Computed values

* lonsdaleite (carbon) (P6_3/mmc, no. 194): r²SCANh calculated band gap 4.24 eV; vs experiment: C (diamond II, Fd-3m): band gap = 5.47 eV
* lithium magnesium hydride LiMgH3 (R3c, no. 161): HSE06 calculated band gap 5.14 eV
* hafnium ruthenium iridium oxide HfRu2IrO8 (Pmmm, no. 47), (100)-plane biaxial strain: +4.5%: PBE calculated band gap 0.00 eV
* Sr(BrO3)2 (Cc): r²SCAN calculated band gap 4.91 eV
* zirconium tin selenide ZrSnSe4 (C2/m, no. 12): r²SCAN+rVV10 calculated band gap 0.00 eV
* molybdenum nickel phosphide MoNiP2 (P6_3/mmc, no. 194): r²SCAN calculated band gap 0.00 eV
* NaCdSb (Pnma): HSE06 calculated band gap 0.61 eV
* zinc aluminum selenide (Fd-3m, no. 227): HSE06 calculated band gap 2.50 eV; vs experiment: ZnAl2Se4 (phase not stated): band gap = 3.68 eV (single crystal, 10 K, direct, A exciton series limit, E||c, excitonic reflection spectra)
* KSbS2 (C2/c): HSE06 calculated band gap 2.21 eV; vs experiment: band gap = 1.67 eV (polycrystal, 300 K, database entry flagged as not calculated)
* strontium titanium tin oxide Sr2TiSnO6 (I4/m, no. 87), (100) surface plane, 11.3 Å thick: PBE0 calculated band gap 4.90 eV
* CdTe (Fm-3m): PBE calculated band gap 0.81 eV; vs experiment: CdTe (phase not stated): band gap = 1.5 eV (unstressed)
* InBa3O4Cl (P-43m, no. 215): HSE06 calculated band gap 4.07 eV
* YOsBe (P4/nmm), no spin: PBE calculated band gap 0.00 eV
* tin zinc sulfide SnZnS2 (P-6m2, no. 187), at 0.5 GPa: optB88-vdW (remark: doubtful: the gap is so narrow that the bands may be crossed or inverted) calculated band gap 0.06 eV
* intermetallic Y3Th (Pm-3m, no. 221): r²SCAN calculated band gap 0.00 eV
* InBa2BSe5 (Pmc2_1, no. 26): HSE06 calculated band gap 2.41 eV
* lanthanum yttrium indium oxide LaYIn2O6 (P3m1, no. 156), at 3 GPa: HSE06@PBE calculated band gap 2.84 eV
* Al4As2O9 (Pbam, no. 55): r²SCAN calculated band gap 4.35 eV
* Cd3BN3 (P4/mmm, no. 123), uniaxial strain ε = +1% along [100]: r²SCAN calculated band gap 0.00 eV
* tin nitride Sn2N (I4_1/amd, no. 141): PBEsol calculated band gap 0.00 eV
* Li5Ti3Ge2O20B5 (P2_1/m, no. 11): r²SCAN calculated band gap 3.10 eV
* ordered Ta0.5Nb0.5W (Pmmm, no. 47): PBEsol calculated band gap 0.00 eV
* Ba2SrNbO5(OH) (Cm): DD-r²SCANH with spin-orbit coupling calculated band gap 6.13 eV
* beryllium iron nitride Be2FeN2 (P-3m1, no. 164): HSE06 calculated band gap 1.70 eV